First-principles data

calcite calcium carbonate, at 10 GPa by r2SCAN => V/N 11.1 Å^3/atom; vs observed: CaCO3 (R-3c) at ambient pressure: volume = 12.27 Å³/atom (diffraction)
BaPdH (space group P2_1/c, #14) by r2SCAN => V/N 22.7 Å^3/atom
Cr4Se3S3 (space group R3) by r2SCAN => V/N 18.8 Å^3/atom
CsAlGeSi4 (space group Ama2, #40) by r2SCAN => V/N 23.9 Å^3/atom
LiCdSn4 (space group P4/mmm, #123) by r2SCAN => V/N 24.6 Å^3/atom
YScInN3 (space group P3m1, #156) by PET-OMAD-S (machine-learned potential) => V/N 12.6 Å^3/atom
Cs3InI3Br3 (space group R3m, #160), at 1 GPa by PET-OMAD-S (machine-learned potential) => V/N 43.9 Å^3/atom
wurtzite ZnO (space group P63mc) by PBE+D3 => V/N 12.3 Å^3/atom; vs observed: volume = 11.80 Å³/atom (diffraction)